Simulation summary

crystal; symmetry; case; measured; functional; volume [Å³/atom]
SbNS2Cl6; Immm, #71; at 2 GPa; SbNS2Cl6 (Immm) at ambient pressure: volume 26.22 Å³/atom (diffraction); PET-OMat-S+D3(BJ) (machine-learned potential); 22.9
BaPtH6; R-3m, #166; -; -; r2SCAN meta-GGA; 11.9
TiW4C5; P63/mmc; -; -; r2SCAN meta-GGA; 10.3
defect chalcopyrite HgIn2Te4; -; -; volume 33.81 Å³/atom (diffraction); r2SCAN+D4; 35.6
Heusler Ni2TiIn; -; -; -; r2SCAN meta-GGA; 13.9
CrFe5Rh6; Immm, #71; -; -; r2SCAN meta-GGA; 13.5
Cs2NaMnH6; P-3m1, #164; -; -; HSE06 hybrid DFT; 19.3
Bi3B7O12; P-1, #2; -; -; r2SCAN meta-GGA; 12.9
CaLaNi6Pt2B2; P6/mmm, #191; -; -; r2SCAN meta-GGA; 13.5
CeCu2Si2; I4/mmm; -; volume 16.59 Å³/atom (198 K, diffraction); MACE-MPA-0 (machine-learned potential); 16.5
Y2ZnGa3Al4; P-4m2, #115; -; -; DFT (PBEsol); 18.6
AcPuTe2; R-3m, #166; -; -; r2SCAN+rVV10; 34.3